FeI$_{2}$ (P$\bar{3}$m1) | PBEsol+DMFT at 600 K, paramagnetic | largest single-axis instantaneous local moment from dynamical mean-field theory: 3.88 μB | maximum persistent local moment μ$_{loc}$ (one Cartesian component, paramagnetic DMFT): 3.9 μB | paramagnetic DFT+DMFT gap: 2.5 eV
orthorhombic perovskite CaMnO$_{3}$ | PBEsol+DMFT at 600 K, paramagnetic | largest single-axis instantaneous local moment from dynamical mean-field theory: 3.13 μB | maximum persistent local moment μ$_{loc}$ (one Cartesian component, paramagnetic DMFT): 2.9 μB | paramagnetic DFT+DMFT gap: 1.6 eV; vs measured: optical gap 1.55 eV (at room temperature, from the onset of optical conductivity)
B$_{2}$Cu$_{2}$O$_{6}$Sr (I$\bar{4}$2m) | PBEsol+DMFT at 600 K, paramagnetic | largest single-axis instantaneous local moment from dynamical mean-field theory: 0.93 μB | maximum persistent local moment μ$_{loc}$ (one Cartesian component, paramagnetic DMFT): 0.8 μB
NaCrGe2O6 (C2/c) | PBEsol+DMFT at 600 K, paramagnetic | largest single-axis instantaneous local moment from dynamical mean-field theory: 3.07 μB | maximum persistent local moment μ$_{loc}$ (one Cartesian component, paramagnetic DMFT): 2.9 μB | paramagnetic DFT+DMFT gap: 3.1 eV
murdochite-type Mg$_{6}$MnO$_{8}$ | PBEsol+DMFT at 600 K, paramagnetic | largest single-axis instantaneous local moment from dynamical mean-field theory: 3.20 μB | maximum persistent local moment μ$_{loc}$ (one Cartesian component, paramagnetic DMFT): 3.0 μB | paramagnetic DFT+DMFT gap: 3.1 eV